Calculated properties

compound & symmetry & functional & average volume per atom [Å³/atom] & expt. \\
\hline
monoclinic B6 Bi4 O15 & No. 15 & r²SCAN & 10.3 & - \\
rhombohedral Se5 Te2 Zn7 & No. 160 & GGA-PBEsol & 23.9 & - \\
KAcCl4 & P4/mmm & MACE-MPA-0 (machine-learned potential) & 31.7 & - \\
CdS & Pmmn & r²SCAN & 27.7 & CdS (F-43m): volume = 24.81 Å³/atom (diffraction) \\